Formula & Symmetry & System & Functional & Remark & V/N [Å³/atom] & measured \\
\hline
orthorhombic SiS2 & Ibam & +1.5% uniaxial strain along [100] & PBEsol+D3(BJ) & doubtful: it relaxed to a cell whose proportions differ from the given one's by over 8% & 22 & unstrained SiS2 (Ibam): volume 24.65 Å³/atom (diffraction) \\
rhombohedral In₃Se₄ & R3̄m & - & rev-vdW-DF2 & - & 26 & - \\
tetragonal NbFeNi₂ & I4/mmm & - & r²SCAN & - & 12 & - \\
tetragonal Ag₂NiF₆ & P4₂/mnm & - & r²SCAN & - & 13 & - \\
monoclinic Ni₂Co₃O₈ & C2/m & - & r²SCAN & - & 9 & - \\
Li2CaI4 & C2/m & - & r²SCAN+rVV10 & - & 36 & - \\
orthorhombic MnGa₂SbO₈ & Cmmm & P = 15 GPa & HSE06 & - & 10 & - \\
hexagonal GdCuSi & P6₃/mmc & (101̄0) in-plane biaxial strain of -4.5% & PBEsol & - & 17 & - \\